{"compound": "AlSr2O3F", "space_group": "P4/nmm, no. 129", "method": "DFT-r2SCAN", "mean on-site force constant Φ_ii of Sr [N/m]": 146, "mean on-site force constant Φ_ii of Al [N/m]": 332, "mean on-site force constant Φ_ii of O [N/m]": 199, "mean on-site force constant Φ_ii of F [N/m]": 49}
{"compound": "intermetallic ScFeIn5", "space_group": "P4/mmm, no. 123", "method": "DFT-r2SCAN", "average partial charge on scandium by Bader partitioning [e]": 1.39, "average partial charge on iron by Bader partitioning [e]": -0.10, "average partial charge on indium by Bader partitioning [e]": -0.26}
{"compound": "Fm-3m Co(100)/F-43m ZnS(100) interface", "method": "r2SCAN+rVV10", "shortest nearest-neighbor distance across the interface [Å]": 2.23, "interface dipole potential [eV]": -2.12}
{"compound": "1T-SiTe2", "space_group": "P-3m1, no. 164", "method": "PBEsol + spin-orbit coupling", "superconducting gap Δ [meV]": 0.49, "superconducting gap spread [%]": 29, "London length λ_L [nm]": 69, "ξ [nm]": 140, "electronic specific heat coefficient γ including electron-phonon enhancement [mJ/(K² mol of formula units)]": 5.7, "Fermi-level density of states g(E_F) summed over spin [per eV per atom]": 0.45}
{"compound": "Rb4InU3O12 (rubidium indium uranium oxide)", "space_group": "I4/mmm, no. 139", "method": "r2SCAN+U", "computed E_g^SOC [eV]": 1.08}
{"compound": "intermetallic LaIn", "space_group": "Imma, no. 74", "method": "DFT-PBEsol", "average DOS within approximately ±0.2 eV of the Fermi level [states/eV per atom]": 0.554, "mean Fermi velocity ⟨v_F⟩ [10⁵ m/s]": 4.554, "unscreened plasma energy averaged over polarisation directions [eV]": 3.596, "directionally averaged resistivity–mean free path product [10⁻¹⁶ Ω m²]": 21.95}
{"compound": "Er2Fe17C3 (erbium iron carbide)", "space_group": "R-3m, no. 166", "method": "DFT-r2SCAN", "ρλ along the worst axis [×10⁻¹⁶ Ω m²]": 25.5, "spin polarisation of the current [%]": 53}
{"compound": "(011)-oriented ordered AgCd0.5Zn1.5GaS4 surface", "space_group": "P1, no. 1", "system": "Ag-terminated, with S beneath, from the bulk band edges", "method": "DFT-r2SCAN", "surface ionization potential [eV]": 6.2}
{"compound": "intermetallic Mg4YSc3Ir2", "space_group": "Amm2, no. 38", "system": "(010) biaxial strain, ε = -1.5%", "method": "DFT-PBEsol", "average DOS within approximately ±0.2 eV of the Fermi level [states/eV per atom]": 0.534, "E_strain [meV per atom]": 2.174, "average in-plane stress (tensile positive) [GPa]": -1.154}
{"compound": "Rb2CoF5 (rubidium cobalt fluoride)", "space_group": "Pmmm, no. 47", "method": "r2SCAN+U shifted to the HSE06 gap", "direct-transition absorption onset at α = 1 × 10⁴ cm⁻¹ [eV]": 4.79, "computed offset of the absorption onset above the band gap [eV]": 0.69, "direct-transition absorption onset at α = 10 × 10⁴ cm⁻¹ [eV]": 4.83, "direct optical absorption coefficient α at λ = 589 nm [per μm]": 0.00, "η_max of an ideal 0.5 μm thick solar cell (direct transitions only) [%]": 0.0}
{"compound": "LaMg2PtGe (lanthanum magnesium platinum germanide)", "space_group": "I4mm, no. 107", "method": "DFT-r2SCAN", "CIELAB lightness L*": 80, "color coordinate a*": 5, "CIE 1976 b* coordinate": 4, "C*": 6}
{"compound": "ZnNiH3", "space_group": "Pm-3m", "method": "PBEsol+DMFT", "largest lasting magnetic moment of any d shell in the paramagnetic regime [Bohr magnetons]": 0.039, "largest instantaneous d-electron local moment [Bohr magnetons]": 0.941, "m*/m_band": 1.086}
{"compound": "tetragonal Mn2B", "space_group": "I4/mcm, no. 140", "method": "r2SCANh", "formation energy per atom [eV atom⁻¹]": 0.0, "observed": "formation enthalpy -91.6 kJ/mol (tetragonal, 298 K)"}
{"compound": "bixbyite Sc2O3", "space_group": "Ia-3, no. 206", "system": "interstitial indium (In_i) diffusion, charge state +1", "method": "DFT-r2SCAN", "E_m (3D) [eV]": 1.45}
{"compound": "Ca2PtGe2", "space_group": "C2/m", "method": "DFT-r2SCAN", "11 component of the elastic stiffness tensor in Voigt notation [GPa]": 115, "12 component of the elastic stiffness tensor in Voigt notation [GPa]": 41.4, "13 component of the elastic stiffness tensor in Voigt notation [GPa]": 42.9, "22 component of the elastic stiffness tensor in Voigt notation [GPa]": 148, "23 component of the elastic stiffness tensor in Voigt notation [GPa]": 47.7, "33 component of the elastic stiffness tensor in Voigt notation [GPa]": 127}
{"compound": "BaAlNbO5 (barium aluminum niobium oxide)", "space_group": "C2/c, no. 15", "system": "nitrogen replacing oxygen, 4e (0, 0.06, 0.25)", "method": "DFT-HSE06", "(3+/2+) level relative to the valence band maximum [eV]": 1.57, "(3+/2+) level's depth below the conduction band minimum [eV]": 2.91}
{"compound": "intermetallic Ag3Cu", "space_group": "P4/mmm, no. 123", "method": "DFT-HSE06", "average DOS within approximately ±0.2 eV of the Fermi level [states/eV per atom]": 0.232, "mean Fermi velocity ⟨v_F⟩ [10⁵ m/s]": 12.11}
{"compound": "Y2CoSi", "space_group": "Amm2", "method": "DFT-r2SCAN", "11 component of the elastic stiffness tensor in Voigt notation [GPa]": 113, "12 component of the elastic stiffness tensor in Voigt notation [GPa]": 65.6, "13 component of the elastic stiffness tensor in Voigt notation [GPa]": 43.5, "22 component of the elastic stiffness tensor in Voigt notation [GPa]": 112, "23 component of the elastic stiffness tensor in Voigt notation [GPa]": 51.3, "33 component of the elastic stiffness tensor in Voigt notation [GPa]": 110}
{"compound": "Mg6HfS8 (magnesium hafnium sulfide)", "space_group": "Fm-3m, no. 225", "system": "mobile holes (h⁺)", "method": "HSE06 + spin-orbit coupling", "Seebeck coefficient (1e+18 cm⁻³ doping, 300 K) [μV/K]": 606, "Seebeck coefficient (1e+19 cm⁻³ doping, 300 K) [μV/K]": 408, "Seebeck coefficient (1e+20 cm⁻³ doping, 300 K) [μV/K]": 218, "Seebeck coefficient (1e+21 cm⁻³ doping, 300 K) [μV/K]": 82}
{"compound": "Nb2O5 (niobium oxide)", "space_group": "P64, no. 172", "method": "DFT-r2SCAN", "modulus of rigidity [GPa]": 28, "Young modulus [GPa]": 63, "observed": "Nb2O5 (P2/m): shear modulus 58.5 GPa (polycrystal, 295 K, sonic resonance); Nb2O5 (phase not stated): Young's modulus 171 GPa (ceramic, 298 K, extrapolated to zero porosity)"}
{"compound": "Na4SiCN4", "space_group": "C2/m", "method": "HSE12s", "mean atomic volume [Å3/atom]": 14}
{"compound": "Hg3PbSTe3", "space_group": "Pmm2, no. 25", "method": "DFT-r2SCAN", "computed smallest direct gap [eV]": 0.927}
{"compound": "Sr2LuBiO6 (strontium lutetium bismuth oxide)", "space_group": "Fm-3m, no. 225", "method": "DFT-r2SCAN", "formation energy per atom [eV atom⁻¹]": -2.6}
{"compound": "TlScIn2F6 (thallium scandium indium fluoride)", "space_group": "R-3, no. 148", "method": "DFT-r2SCAN", "formation energy per atom [eV atom⁻¹]": -2.8}
{"compound": "Sr2Cu2HfS5 (strontium copper hafnium sulfide)", "space_group": "C2/m, no. 12", "system": "at 300 kelvin", "method": "DFT-r2SCAN", "κ_L along a [W/(m·K)]": 1.2, "lattice thermal conductivity κ_l in the b direction [W/(m·K)]": 2.9, "lattice part of the thermal conductivity along c [W/(m·K)]": 1.1}
{"compound": "intermetallic NbRh", "space_group": "Pmma, no. 51", "method": "DFT-r2SCAN", "bulk elastic modulus [GPa]": 234}
{"compound": "P42/mnm TiO2(110)/P63/mmc MoSe2(0001) interface", "method": "r2SCAN+rVV10", "W_sep [J/m²]": 0.32, "shortest nearest-neighbor distance across the interface [Å]": 3.10, "interface dipole potential [eV]": 0.26}
{"compound": "ZnBe2Te3 (zinc beryllium telluride)", "space_group": "Cc, no. 9", "method": "r2SCAN + spin-orbit coupling", "Δ_SO [eV]": 0.90, "valence-band spin splitting Δ_v [meV]": 1, "valence-band spin-splitting constant [eV Å]": 0.05, "conduction-electron spin splitting [meV]": 1}
{"compound": "C19H12F5NO2S", "space_group": "P-1", "method": "r2SCAN+rVV10", "ΔE_hull [meV per atom]": 338, "cohesive energy per atom [eV atom⁻¹]": 5.14, "crystallographic density D_x [g/cm^3]": 1.70}
{"compound": "GaBNSb", "space_group": "P3m1, no. 156", "system": "+3.6% biaxial strain parallel to (0001), zero out-of-plane strain", "method": "DFT-r2SCAN", "remark": "doubtful", "out-of-plane (c-axis) ρλ product [10⁻¹⁶ Ω m²]": 84.38}
{"compound": "glassy Al2O3-SiO2 (molar ratio 36.1:63.9)", "method": "r2SCAN+rVV10", "remark": "a learned potential made the glass", "c_v (harmonic, 500 K) [J g⁻¹ K⁻¹]": 0.993, "c_v (harmonic, 600 K) [J g⁻¹ K⁻¹]": 1.05}
{"compound": "YCuO3", "space_group": "Pbcm", "method": "DFT-HSE06", "electronic dielectric constant": 5.23, "refr. index": 2.29, "Δn": 0.562, "optical reflectivity at photon energies below E_g": 0.153, "α_el [Å³ per formula unit]": 8.43}